Simulation summary

1. Zn8TeSe7 [F-43m]: DFT (r2SCAN) large-polaron binding energy for holes 24 meV, binding energy Eb of the Frohlich electron polaron 11 meV
2. In3Al2P3As2 [R3m], -1.2% biaxial strain in the (0001) plane: GFN1-xTB (tight binding) E_strain 2.542 meV/atom, mean in-plane stress σ∥ (positive = tensile) -1.373 GPa
3. Ba1 O5 Os1 [Imm2, No. 44]: DFT (r2SCAN) density of states effective mass for electrons 6.7 m_e, conduction-band effective DOS at 300 K 4.4e+20 per cm³, ΔE to next CB 0.14 eV, mh* 6.7 m_e, mh* (DOS) 8.1 m_e, effective density of states in the valence band at 300 K 5.8e+20 per cm³
4. Mg3 Pd2 Y1 [P6/mmm, No. 191]: DFT (r2SCAN) ratio of absorption cross-section to particle volume for a small sphere suspended in water at wavelengths of 400 to 700 nm 31 μm²/μm³, ratio of absorption cross-section to particle volume for a small sphere suspended in water at wavelengths of 700 to 1350 nm 3.7 μm²/μm³
5. Y2NI3 [C2/m]: r2SCAN+rVV10 electric field gradient Vzz at N 2.17 ×10²¹ V/m², EFG asymmetry (N) 0.18, abs(CQ) for N 1.07 MHz, highest nuclear quadrupole resonance frequency of nitrogen 0.851 MHz
6. Cu1 La1 S2 [P21/c, No. 14]: DFT (r2SCAN) energy above the convex hull 12 meV/atom, cohesive energy (E_coh) 5.13 eV/atom, density 5.33 g/cm3; vs measured: density 5.29 g/cm³ (monoclinic, single crystal, directly measured density)
7. Cu1 Pd4 Ta1 [C2/m, No. 12]: DFT (r2SCAN) CIELAB lightness L* 80, CIELAB a* 1, color parameter b* 3, C* (CIELAB color) 3
8. iron(III) phosphate [P21/c, No. 14]: r2SCAN+U energy above the convex hull 35 meV/atom, density 2.30 g/cm3; vs measured: FePO4 (phase not stated): density 3.04 g/cm³
9. Ga1 Ge1 Se1 [R-3m, No. 166]: r2SCAN+rVV10 square root of the per-axis mean-square displacement (MSD) of Ga at 0 K 0.045 Å, square root of the per-axis mean-square displacement (MSD) of Ge at 0 K 0.043 Å, square root of the per-axis mean-square displacement (MSD) of Se at 0 K 0.044 Å
10. Fe3 Ni6 Pd1 Rh2 [Pmm2, No. 25]: DFT-PBEsol near-Fermi-level density of states (DOS, window half-width ≈ 0.4 eV) 0.944 states/eV per atom, near-EF spin polarization -29.40 %, largest atomic spin magnetic moment 2.968 Bohr magnetons
11. Ba4 Ca1 Mn2 Mo1 O12 [R3m, No. 160]: r2SCAN+U and HSE06 elastic tensor component C11 175 GPa, elastic tensor component C12 65.8 GPa, elastic tensor component C13 58.6 GPa, elastic tensor component C33 192 GPa, elastic tensor component C44 8.7 GPa, elastic tensor component C14 -4.8 GPa
12. BaCaBiBr [R-3m]: r2SCAN+rVV10 shifted to the HSE06 gap RI (long-wavelength limit) 2.44, ε∞ 5.95, n at 589 nm 2.79, Δn(λ → ∞) 0.034, Δn(589 nm) 0.106, absorption threshold for vertical transitions at α = 1 μm⁻¹ 2.59 eV
13. (1 0 0) actinium oxybromide surface [P4/nmm, No. 129], 8.5-Å-thick slab: HSE12 surface ionization energy 6.5 eV
14. Cd2GeAs4 [Pnma], electrons: HSE06 + SOC thermopower at 900 K for a doping level of 1e+18 cm⁻³ -410 uV/K, thermopower at 900 K for a doping level of 1e+19 cm⁻³ -365 uV/K, thermopower at 900 K for a doping level of 1e+20 cm⁻³ -199 uV/K, thermopower at 900 K for a doping level of 1e+21 cm⁻³ -56 uV/K
15. Pd5 Ru1 Sc6 [Cmmm, No. 65]: DFT (r2SCAN) Sc 3d partial density of states at the Fermi level per eV per Sc atom 0.57, Ru 4d partial density of states at the Fermi level per eV per Ru atom 0.48, Pd 4d partial density of states at the Fermi level per eV per Pd atom 0.21
16. Ba2 In1 Se5 Sm1 [Cmc21, No. 36]: revTPSS average volume per atom 30 A^3/atom; vs measured: volume 29.67 Å³/atom (153 K, diffraction)
17. La3Cu3Bi4 [I-43d], interstitial Bi, in the growth that favours it most: r2SCAN+rVV10 with HSE06 band edges formation energy E_f of the defect with charge +1 for a Fermi level at the top of the valence band 3.58 eV, formation energy E_f of the defect with charge 0 for a Fermi level at the top of the valence band 4.11 eV
18. Si3Ge(110) [P-4m2] [diamond structure (100)]/AgCuS(010) [Cmcm]: r2SCAN+rVV10 minimum distance across the interface d_min 2.20 Å, interface dipole (ID) -0.521 eV
19. Pd8SbSe2 [C2/m]: DFT (r2SCAN) absorptive part ε2 of the interband dielectric function averaged from 800 to 2500 nm 51
20. Li1 Pa1 S4 Tl2 [P2/m, No. 10]: r2SCAN+rVV10 shifted to the HSE06 gap RI (long-wavelength limit) 2.66, ε∞ 7.08, n at 589 nm 2.89, Δn(λ → ∞) 0.290, Δn(589 nm) 0.371, absorption threshold for vertical transitions at α = 1 μm⁻¹ 2.63 eV
21. N2 Sr1 Ti1 [P4/nmm, No. 129], temp. 600 K: DFT (r2SCAN) frequency at which the normalised accumulated lattice thermal conductivity for 100 nm crystallites reaches 50% 113 1/cm, frequency at which the normalised accumulated lattice thermal conductivity for 100 nm crystallites reaches 90% 534 1/cm
22. C7H14Ag2N4S2 [P-1]: r2SCAN+rVV10 elastic tensor component C45 3.9 GPa, elastic tensor component C46 -3.1 GPa, elastic tensor component C56 -2.8 GPa
23. B2 Bi1 Ca1 O6 [R-3, No. 148]: hybrid DFT (HSE06) maximum magnitude of the atomic-sphere moment μ(Bi) 0.13 Bohr magnetons, maximum magnitude of the atomic-sphere moment μ(O) 0.10 Bohr magnetons
24. BaCuTe2 [P21/c]: DFT (r2SCAN) average volume per atom 30 A^3/atom
25. Ta5Pd [Cmmm]: DFT (r2SCAN) DOS at the Fermi level (SOC included) 0.87 per eV per atom
26. Pu3Cl3F5 [P-62m]: DFT (r2SCAN) average volume per atom 23 A^3/atom
27. Ag2 Au1 Cd1 Sc4 [R-3m, No. 166]: DFT-PBEsol near-Fermi-level density of states (DOS, window half-width ≈ 0.4 eV) 0.960 states/eV per atom
28. Mn1 O6 Os1 Pb1 [P-31c, No. 163]: hybrid DFT (HSE06) maximum magnitude of the atomic-sphere moment μ(Mn) 2.61 Bohr magnetons, maximum magnitude of the atomic-sphere moment μ(Os) 0.87 Bohr magnetons, maximum magnitude of the atomic-sphere moment μ(O) 0.12 Bohr magnetons
29. Mo3S2SeTe3 [Cm], sheet, 2 layers: rVV10 cleavage energy Ecl 0.5 J/m2
30. Rh3 Y4 [R-3m, No. 166]: DFT (r2SCAN) electronic density of states at the Fermi level N(EF) 0.46 per eV per atom
31. Li2BeSnTe4 [I-42m], (213) surface: r2SCAN+rVV10 specific surface energy 0.5 J/m2
32. Hf1 O6 Pb2 Sr1 [F-43m, No. 216]: hybrid DFT (HSE06) computed min. direct gap 4.195 eV, median energy of optical transitions 8.527 eV